Calculated properties

We ran PBEsol on orthorhombic Ba2In2O5 in Ima2 (uniaxial strain ∥ [100]: -2%) and found that its electron effective mass is 0.26 electron masses.

When CaSnSiO5 in C2/c is calculated with HSE06, the computed least direct gap is 5.43 eV.

When trigonal Li2SiH4Cl2 in P3 is calculated with r2SCAN+rVV10, the exfoliation energy is 9.9 meV/Å².

When rhombohedral Ca3S2Br2 in R-3m is calculated with vdW-DF-cx, the density is 3.09 g/cm³.

We ran PBE+D3(BJ) on a sheet of β-InSe in P63/mmc (1 layer) and found that its cleavage energy is 0.30 J/m².

When KNiFeF6 in P42/mmc is calculated with PBE, the largest atomic moment is 3.79 μB and the magnetisation is 0.00 T.

When rhombohedral InSbSe3 in R3m is calculated with rev-vdW-DF2, the density is 5.47 g/cm³ and the energy above competing phases is 41 meV/atom. When InSbSe3 (α, orthorhombic) is measured, the density is 6.16 g/cm³.

When rhombohedral Pd3H4 in R-3m is calculated with r2SCAN+rVV10, the volume is 8.6 Å³ per atom.

When the (001) surface of Cu in Fm-3m (3.6 Å film) is calculated with PBE+D3(BJ), the work function is 4.78 eV. In the lab, the (001) surface of Cu (Fm-3m) shows a work function of 4.6 eV (single crystal, (001) face).

When monoclinic NaAgIn2S4 in P2/m is calculated with HSE06, the formation energy is -0.74 eV per atom.

When tetragonal LiMgPd2Sb2 in P-4m2 (wavelength: 633, thickness: 10) is calculated with PBE, the least plasma energy over polarisations is 6.17 eV, the width of the clear window above the lowest plasmon is 0.00 eV, the reflectance at 633 nm is 78 %, the plasmonic quality −ε1/ε2 at 633 nm is 2.76, the lightness L* is 70 and the redness a* is 38.

When hexagonal Tl3VO4 in P63 (wavelength: 1550) is calculated with crystal optics for second-harmonic generation (r2SCAN's bands, shifted to HSE06's gap), the birefringence at 1550 nm is 0.058 and the shortest phase-matched harmonic is 925 nm.

We ran PBEsol on tetragonal BaCu2S2 in I4/mmm (under biaxial strain of -1.5% in the (001) plane) and found that its lowest optical phonon at the zone centre (negative if imaginary) is 79.25 cm⁻¹, its mean lattice thermal conductivity at 300 K is 2.145 W/(m K), its lattice thermal conductivity across the c axis at 300 K is 2.314 W/(m K), its lattice thermal conductivity along the c axis at 300 K is 1.808 W/(m K) and its mean lattice thermal conductivity at 300 K with a single isotope of each element is 2.157 W/(m K). In the lab, unstrained BaCu2S2 (I4/mmm) shows a thermal conductivity of 0.86 W/(m K) (polycrystal, 295 K, laser flash) and a thermal conductivity of 0.6 W/(m K) (polycrystal, 295 K, total thermal conductivity).

We ran PBEsol on monoclinic TlPbO(NO2) in C2/m and found that its density is 7.31 g/cm³.

When cubic Sc3BTl in Pm-3m is calculated with PET-OMat-S (machine-learned potential), the highest zone-centre vibration of the computed cell is 510.9 cm⁻¹.

When trigonal Pb2InSe2Cl in P3m1 is calculated with r2SCAN with spin-orbit coupling, the share of the conduction edge's spins on one axis in r2SCAN is 50 %, the spin splitting at the conduction edge in r2SCAN is 184 meV, the share of the valence edge's spins on one axis in r2SCAN is 50 %, the spin splitting at the valence edge in r2SCAN is 70 meV and the Rashba coefficient of the conduction edge in r2SCAN is 2.70 eV Å.

We ran HSE06@PBE on hexagonal Sn3Ge3N8 in P-6 (uniaxial strain ∥ [1-100]: +2%) and found that its computed smallest direct gap is 1.933 eV.

We ran PET-OMat-S (machine-learned potential) on trigonal In2Al2P3As in P3m1 and found that its formation energy is -0.37 eV per atom.

We ran LDA on tetragonal InPb2Sn2 in I4/mmm and found that its volume is 27.0 Å³ per atom.

We ran r2SCAN on rhombohedral Li3Fe5O12 in R3 and found that its computed band gap is 0.10 eV.

When TiW4C5 in R-3m is calculated with PBE, the volume is 10.3 Å³ per atom.

We ran PBE on a freestanding sheet of trigonal WSSe in P-3m1 (2L) and found that its surface ionization energy is 5.45 eV.

When YRh3Tl2 in C2/m is calculated with r2SCAN, the formation energy is -0.38 eV per atom.

We ran r2SCAN on rhombohedral InCrHf2Se6 in R-3 and found that its density-of-states mass of the electrons is 1.06 mₑ, its electron mass in the lightest direction is 0.46 mₑ, its electron mass in the heaviest direction is 1.28 mₑ, its electrons' distance to the next band at their edge is 1.05 eV, its density-of-states mass of the holes is 0.98 mₑ and its hole mass in the lightest direction is 0.45 mₑ.

When L11 PtCu in R-3m (+4.5% uniaxial strain along [0001]) is calculated with LDA, the lowest optical phonon at the zone centre (negative if imaginary) is 94.96 cm⁻¹.

When rhombohedral TlC4N3 in R-3c is calculated with r2SCAN+rVV10, the density is 3.92 g/cm³, the energy above competing phases is 395 meV/atom and the cohesive energy is 5.57 eV/atom.

When zinc-blende CdSe in F-43m (under biaxial strain of +1.6% in the (001) plane) is calculated with HSE06@PBE, the computed band gap is 1.27 eV. Experiment gives unstrained CdSe (zincblende, F-43m) a band gap of 1.7 eV (300 K).

When hexagonal LaNiZn in P-62m is calculated with PBE, the density is 7.23 g/cm³, the energy above competing phases is -6 meV/atom, the cohesive energy is 3.75 eV/atom and the states at Fermi level is 0.76 per eV per atom.

When gamma-CuBr in F-43m is calculated with PBE+D3, the computed smallest direct gap is 0.976 eV. Measurements on it find a band gap of 3.07 eV (zincblende, 4 K, two-photon absorption).

We ran HSE06 on zinc-blende BeTe and found that its computed least direct gap is 4.47 eV, its density is 5.07 g/cm³ and its energy above competing phases is -500 meV/atom. When it is measured, the smallest direct gap is 4.2 eV and the density is 5.09 g/cm³ (zincblende, calculated density).

We ran HSE06 on OsAsS in P21/c (on the lattice of FeAsS) and found that its computed smallest direct gap is 2.416 eV.

We ran r2SCAN on hexagonal Rh5Sn3 in P63/mcm and found that its volume is 17.5 Å³ per atom.